r2SCAN+rVV10 gives Ti2TeS6 (#12) a calculated least direct gap of 0.49 eV and a calculated band gap with spin-orbit coupling of 0.24 eV.
HSE06 predicts that CoYbB5O10 (#14) has a calculated least direct gap of 3.46 eV.
HSE06 gives the cesium technetium hydride Cs2TcH9 (#189) a calculated least direct gap of 5.82 eV and a calculated band gap with spin-orbit coupling of 5.71 eV.
HSE06 predicts that ZnMn3O7·3H2O (R-3) has a calculated least direct gap of 3.69 eV.
HSE06 predicts that lakargiite (calcium zirconium trioxide) has a calculated least direct gap of 5.66 eV and a calculated band gap with spin-orbit coupling of 5.65 eV.
r2SCAN+rVV10 predicts that B2 strontium monotelluride has a calculated least direct gap of 0.84 eV and a calculated band gap with spin-orbit coupling of 0.82 eV. Experiment gives SrTe (Fm-3m) a smallest direct gap of 3.6 eV (optical spectroscopy).
CAM-B3LYP predicts that hexagonal trisodium antimonide (#194) (lattice parameters and atomic positions from r2SCAN+rVV10) has a calculated least direct gap of 3.33 eV. Experimentally, Na3Sb (P63/mmc) has a band gap of 1.1 eV (hexagonal, Na3As type, n-type).
HSE06 gives ordered Cs0.5Rb0.5NO3 (#15) a calculated least direct gap of 5.20 eV and a calculated band gap with spin-orbit coupling of 5.20 eV.
r2SCAN+rVV10 gives CsRbAgCl3 (P21/m) a calculated least direct gap of 3.23 eV.
HSE06 predicts that Ca2CoTiO6 (P21/c) has a calculated least direct gap of 2.44 eV.
r2SCAN predicts that Bi2SrK7B15O30 (#155) has a calculated least direct gap of 4.36 eV and a calculated band gap with spin-orbit coupling of 3.66 eV.
r2SCAN predicts that indium orthovanadate (InVO4) (#15) has a calculated least direct gap of 3.20 eV.